CaAgZnSi2 (I-4m2) (-1.5% biaxial strain in the (001) plane) was studied in PET-OMat-S (machine-learned potential), where its volume per atom equals 18.4 Å³/atom. o-diphosphorus pentoxide was studied in r2SCAN meta-GGA, where its average on-site force constant of P equals 1025 N/m and its average on-site force constant of O equals 427 N/m. Within rVV10, PdPbS₄ (C2/m) is found to have a softest optical mode frequency at q = 0 (negative if unstable) of 76.05 cm-1. Within r2SCAN+rVV10, P63/mmc Tm(0001) on P63/mmc Lu(0001) is found to have a work per unit area to separate the interface into two free surfaces of 2.83 J m-2, a minimum interfacial distance of 3.41 Å and a contact potential of -0.0863 eV. Within r2SCAN+U, K₂Ba(VO)₂(P₂O₇)₂ (Cm) is found to have a formation energy of a surface O vacancy of 3.55 eV. BaSrAu4Ag2Zn4 (C2/m) (at 3 GPa) was studied in PET-OMAD-S (machine-learned potential), where its softest optical mode frequency at q = 0 (negative if unstable) equals 40.50 cm-1. manganese carbodiimide (R3̄m) was studied in r2SCAN meta-GGA, where its heat of formation equals -0.30 eV atom⁻¹. Hg2AsCl2 (C2/m) was studied in r2SCAN+rVV10 shifted to the HSE06 gap, where its index of refraction at 589 nm for light polarized 31° from the c-axis equals 2.58, its refractive index along the b axis at 589 nm equals 2.82 and its refractive index for 589 nm light polarised at an angle of 38° to the a-axis equals 2.84. Within HSE06 hybrid DFT, Na₂AgAuTe₂ (P6̄m2) is found to have a calculated energy gap of 0.00 eV. CSe2 (P42/mnm) (at 0.5 GPa, started as P41212) was studied in HSE06+D3, where its ΔH relative to Cmce equals 15.79 meV/atom. BABF (P6₃/m) (at 600 K) was studied in r2SCAN meta-GGA, where its cubic force at classical thermal amplitudes (% of harmonic) equals 20, its % of heat-carrying phonon scattering from 4ph processes equals 19 and its 100 × κC/(κP + κC) equals 23. Within HSE06 hybrid DFT, C49-TiSi₂(131)/Si(111) interface with In substituted for Si (1.3×10¹⁴ per cm²) (remark: a nearly equal site gives another shift; an idealized interface; the same calculation in r2SCAN failed its lab check) is found to have an energy difference ΔE for Si-site substitution in bulk-like Si, measured from the main interface site of 1.43 eV, a relative energy (Si site in the 3rd Si atomic layer vs. main interface site) of 0.53 eV, a solute energy relative to the main interface site (Si site, second atomic layer on the Si side) of 0.00 eV, a ΔE (Si-substitutional, 1st atomic layer of C49-TiSi₂, vs. main interface site) of 0.11 eV and a −E_seg for a dopant on the Si site in bulk C49-TiSi₂, with E_seg = E(main interface site) − E(bulk) of 1.15 eV. Within r2SCAN meta-GGA, Ni₅Rh₆Ir (Cmmm) is found to have a nickel 3d density of states at the Fermi energy per eV per nickel atom of 0.95, a rhodium 4d density of states at the Fermi energy per eV per rhodium atom of 1.10 and an iridium 5d density of states at the Fermi energy per eV per iridium atom of 1.04. HfGe (P63/mmc) was studied in HISS+SOC, where its calculated energy gap equals 0.00 eV. As measured, HfGe (Pnma) has a band gap of 0 eV (metallic, no gap). Within r2SCAN meta-GGA, ScB₄ (P4/mbm) is found to have a CIELAB lightness L* of 70, an a* of -5, a yellowness (b*) of 6 and a CIE 1976 a,b chroma of 8. InGaP₂(001) [zincblende (100)] on ZnSiAs₂(100), fit 4 was studied in r2SCAN+rVV10 with dielectric-dependent hybrid r2SCAN band edges (remark: not checked against measurements), where its valence band offset ΔEv (positive if lower in the substrate) equals -0.27 eV and its conduction band offset ΔEc (positive if lower in the substrate) equals -0.15 eV. SrHf(PO₄)₂ (C2/m) was studied in r2SCAN meta-GGA (remark: has imaginary modes; without LO-TO splitting), where its maximum zone-center phonon frequency (no LO-TO splitting) equals 1209 cm-1. Within r2SCAN+rVV10, Sr₄SnSe₅ (I4) is found to have a 5s-projected electron count per Sn site in the occupied bands of 1.9, a centroid of the occupied Sn 5s PDOS (E_VBM = 0) of -5.33 eV, a 5p-projected electron count per Sn site in the occupied bands of 1.7, a 4p-projected electron count per Se site in the occupied bands of 5.2 and a centroid of the occupied Se 4p PDOS (E_VBM = 0) of -1.97 eV. Sr2CaSnO (P4/mmm) was studied in HSE06 hybrid DFT, where its calculated electronic band gap Eg with SOC included equals 0.00 eV. Within r2SCAN meta-GGA, Fe₂MnAl (P4mm) is found to have a calculated energy gap of 0.00 eV. YTiSbO₆ (P312) was studied in r2SCAN meta-GGA, where its static dielectric constant ε0 equals 20.0. C4H10CdCl4F6N2 (C2/c) was studied in r2SCAN+rVV10, where its calculated energy gap equals 4.38 eV. MoGa₂SbO₈ (Cmmm) was studied in HSE06 hybrid DFT (remark: not the ground state), where its maximum atom-resolved spin moment equals 0.892 μB. Within HSE06 + SOC, electrons in the conduction band of Hg₃TeSe₂ (Cc) is found to have a thermopower at 300 K for a doping level of 1e+18 cm⁻³ of -85 μV K⁻¹ and a thermopower at 300 K for a doping level of 1e+19 cm⁻³ of -47 μV K⁻¹.